{"compound": "Sr3SiO", "space_group": "Imma", "method": "r²SCAN", "volume [Å³ per atom]": 25.7, "expt.": "Sr3SiO (Pnma): volume = 25.54 Å³/atom (diffraction)"}
{"compound": "CaCuP", "space_group": "P6₃/mmc, hexagonal", "method": "r²SCAN", "volume [Å³ per atom]": 18.3}
{"compound": "Cu3Mo2O8(OH)2", "space_group": "P-1", "method": "r2SCAN+U", "volume [Å³ per atom]": 12.2, "expt.": "volume = 12.19 Å³/atom (296 K, diffraction)"}
{"compound": "LiAlSiGeO₆", "space_group": "P2, monoclinic", "system": "(010) biaxial strain, ε = -0.5%", "method": "PET-OMat-S (machine-learned potential)", "volume [Å³ per atom]": 14.2}
{"compound": "C₄H₁₄I₂CoN₂O₆", "space_group": "P2₁/c, monoclinic", "method": "r²SCAN", "volume [Å³ per atom]": 12.1}
{"compound": "Co₂₀Al₃B₆", "space_group": "Fm-3m, cubic", "method": "r²SCAN", "volume [Å³ per atom]": 9.7}
{"compound": "TaPtSe3Te", "space_group": "Cm", "system": "+1% biaxial strain in the (100) plane", "method": "rev-vdW-DF2", "volume [Å³ per atom]": 23.6}
{"compound": "CaCuScTeS2", "space_group": "Cmcm", "method": "r²SCAN", "volume [Å³ per atom]": 22.6}